U3O8 (P-31m): theory against experiment

### Lattice constant c
| source | value | notes |
|---|---|---|
| measured | 4.136 Å | diffraction |
| PBEsol | 4.131 Å | calculated |

### Lattice constant a
| source | value | notes |
|---|---|---|
| measured | 6.815 Å | diffraction |
| PBEsol | 6.401 Å | calculated |

### Volume
| source | value | notes |
|---|---|---|
| measured | 15.12 Å³/atom | diffraction |
| r²SCAN | 13.56 Å³/atom | calculated |
| rVV10+U | 14.2 Å³/atom | calculated |
| MACE-MPA-0 (machine-learned potential) | 14.16 Å³/atom | calculated |
| PBEsol | 13.32 Å³/atom | calculated |
| CHGNet 0.3.0 (machine-learned potential) | 13.76 Å³/atom | calculated |
| SevenNet-l3i5 (machine-learned potential) | 13.81 Å³/atom | calculated |